Simulation summary

Na₃Y(BO₃)₂ in P2₁/c / r2SCAN / bulk over shear modulus 2.36 / longitudinal sound speed 5.56 km/s / transverse sound speed 2.89 km/s / mean sound speed 3.24 km/s / Debye temperature 420 K / minimum lattice thermal conductivity 1.2 W/(m K)
Sn(PO₄)F in Pnma / r2SCAN / bulk modulus 66 GPa
zinc-blende cadmium(II) sulfide, Y_Cd center / r2SCAN with HSE06 band edges (remark: further charges may be stable) / transition level above valence band (+1/0) 2.08 eV / transition level below conduction band (+1/0) 0.03 eV
rhombohedral LaAlO₃(112̄0) deposited on Cu₂GeS₃(010) / r2SCAN+rVV10 / work of separation 1.20 J/m² / shortest distance across 1.85 Å / interface dipole -1.73 eV
PtGe2 in P21/c / r2SCAN / volume 18.4 Å³/atom; vs observed: PtGe2 (Pnnm): volume = 17.39 Å³/atom (diffraction)
HfNi₂Si₃ in I4/mmm / r2SCAN / resistivity times mean free path along worst axis 48.3 ×10⁻¹⁶ Ω m²
Hf₄CNS₂ in P3̄m1 / r2SCAN / plasma frequency 4.51 eV / rms Fermi velocity 5.88 ×10⁵ m/s / resistivity times mean free path 15.1 ×10⁻¹⁶ Ω m² / lowest plasma frequency 3.18 eV / highest plasma frequency 5.05 eV / resistivity times mean free path along best axis 12.2 ×10⁻¹⁶ Ω m²
Hf11Mn2Os8Ir3 in P-3m1 / r2SCAN / bulk modulus 225 GPa